A 2D sheet of In₂SeS (No. 8) (2-layer slab) was studied in r2SCAN+rVV10, where its cleaving energy equals 0.25 J/m^2.
Sr2ScF7 (P21/c) was studied in r2SCAN meta-GGA, where its net magnetic moment μ equals 0.00 μB per atom.
Within r2SCAN meta-GGA, TaNbP2 (P-6m2) is found to have a formation energy of -1.06 eV per atom.
LiSrBi (No. 62) was studied in HSEsol, where its atomic volume equals 28.0 Å3/atom.
Within r2SCAN meta-GGA, U₂BeC₂ (No. 139) is found to have a maximum on-site magnetic moment of 1.05 μ_B, a spontaneous magnetization of 0.46 T, an abs(P(E_F)) of 59 % and an energy of the lowest non-ferromagnetic order relative to the ferromagnetic state of 6.4 meV per magnetic atom.
BaRh (No. 166) was studied in r2SCAN meta-GGA, where its density ρ equals 5.47 g/cm3, its decomposition energy ΔE_d (compound minus competing phases) equals -16 meV atom⁻¹, its cohesive energy per atom equals 3.96 eV per atom and its Fermi-level density of states equals 1.10 per eV per atom.
Within PET-OMat-S+D3(BJ) (machine-learned potential), a sheet of BiVC2 (P63mc) (1 layer) is found to have a cleaving energy of 0.63 J/m^2.
Within DFT (PBE), zinc-blende CdSe (No. 216) is found to have a theoretical smallest direct gap of 0.601 eV. In the lab, CdSe (F-43m) shows a band gap of 1.7 eV (sphalerite, 300 K, direct).
Ba₄PtP₂ (No. 123) was studied in DFT (PBEsol), where its density ρ equals 6.01 g/cm3 and its Fermi-level density of states equals 0.02 per eV per atom.
CsTaTe₃ (No. 194) was studied in HSEsol, where its density ρ equals 6.41 g/cm3 and its decomposition energy ΔE_d (compound minus competing phases) equals 19 meV atom⁻¹.
Within r2SCAN+rVV10, LiSrLaSe3 (Imm2) is found to have a net magnetic moment μ of 0.00 μB per atom.
Sr₃Al₂As₄ (No. 15) was studied in HSE06 hybrid DFT, where its theoretical lowest direct bandgap equals 1.78 eV.
Cs5HoTe4 (Pmmn) was studied in DFT (PBE), where its formation energy equals -1.15 eV per atom.
Within r2SCAN meta-GGA, Zn2(SO4)S (Cc) is found to have a formation energy of -1.37 eV per atom.
SrCaMg₄Sb₄ (No. 12) was studied in PET-OMAD-S (machine-learned potential), where its G_VRH equals 25.73 GPa, its Young's modulus (Voigt–Reuss–Hill average) equals 63.73 GPa, its highest zone-center phonon frequency of the computed cell equals 274.3 cm^-1, its E_mix (ref. CaMg₂Sb₂ and SrMg₂Sb₂, both P-3m1) equals 3.348 meV atom⁻¹, its ν_H equals 0.238 and its polycrystalline P-wave velocity equals 4.259 km s⁻¹.
Cs2HgI2F2 (I4/mmm) was studied in r2SCAN+rVV10, where its decomposition energy ΔE_d (compound minus competing phases) equals -1 meV atom⁻¹.
CrVAs₂O₆ (No. 163) was studied in r2SCAN+rVV10, where its formation energy equals -1.96 eV per atom.
ZrV₂C₃ (No. 139) (at the lattice parameters of ZrTa₂C₃) was studied in DFT (PBEsol), where its ρ_0λ along c equals 10.18 10⁻¹⁶ Ω m².
Within HSE06 hybrid DFT, ZnMoN₂ (No. 186) is found to have a theoretical bandgap of 0.81 eV.
The (0001) face of beta-HfNI was studied in r2SCAN+rVV10, where its semilocal ionisation potential IP = E_vac − E_V equals 5.29 eV and its surface electron affinity at the semilocal level equals 4.07 eV.
Within r2SCAN+rVV10, SrThN2 (R-3m) is found to have a density ρ of 7.97 g/cm3, a decomposition energy ΔE_d (compound minus competing phases) of -184 meV atom⁻¹ and a cohesive energy per atom of 6.07 eV per atom.
SnCl₃ (No. 148) was studied in r2SCAN meta-GGA, where its density ρ equals 3.37 g/cm3, its decomposition energy ΔE_d (compound minus competing phases) equals 27 meV atom⁻¹ and its cohesive energy per atom equals 2.89 eV per atom.
the Au₃Pd/Pd/Au(111) surface (T = 400 °C, p = 10000 Pa) was studied in VASP (RPBE), where its min. ΔE_ex with the 2nd layer equals 0.22 eV, its energy barrier for O + H equals 0.96 eV, its forward activation energy of the OH + H step equals 0.57 eV and its log10(cleaning time/s) equals -3.85.
Ga₂AlN₃ (No. 156) (+2% biaxial strain parallel to (0001)) was studied in DFT (PBEsol), where its length of lattice vector a equals 3.217 angstrom, its unit-cell edge length c equals 7.662 angstrom, its density ρ equals 5.040 g/cm3, its average nearest-neighbor distance equals 1.933 angstrom, its min. N–1NN distance equals 1.893 angstrom and its longest N bond length in the first coordination shell equals 1.966 angstrom.
Ta₇Ge (No. 229) was studied in DFT (PBE), where its density ρ equals 15.63 g/cm3, its cohesive energy per atom equals 7.64 eV per atom and its Fermi-level density of states equals 0.72 per eV per atom.
Co₄ZnAl₃ (No. 229) (compare: mixture) was studied in RPBE, where its RPBE equilibrium volume equals 11.94 Å3/atom and its ΔE_f (RPBE) equals -0.411 eV per atom.
Na3SiBO5 (P21) was studied in a learned potential, on a structure that the potential relaxed and DFT didn't, where its V_MLIP (MLIP-relaxed geometry, not DFT-relaxed) equals 10.79 Å3/atom, its formation energy from a machine-learning potential on its own relaxed structure without DFT relaxation equals -2.528 eV per atom and its MLIP energy above competing phases (MLIP-relaxed structure, no DFT relaxation) equals 98 meV atom⁻¹.
PbHgO₂ (No. 166) was studied in r2SCANh, where its theoretical bandgap equals 2.06 eV.
Within DFT (PBE), PrCrGe₃ (No. 194) is found to have an atomic volume of 19.1 Å3/atom. Experimentally, it has a volume of 18.63 Å³/atom (295 K, diffraction).
Within r2SCAN+rVV10, Mg₂PoTe (No. 33) is found to have a density ρ of 4.59 g/cm3, a decomposition energy ΔE_d (compound minus competing phases) of 1 meV atom⁻¹ and a cohesive energy per atom of 3.02 eV per atom.
Within HSE06@PBE, cubic GaP is found to have a theoretical bandgap of 2.26 eV. In experiments on it, the band gap is 2.24 eV (p-type).
Within PBE+D3, Na₂HgO₂ (No. 139) (-3% biaxial strain parallel to (001)) is found to have an average electron effective mass of 0.52 m0.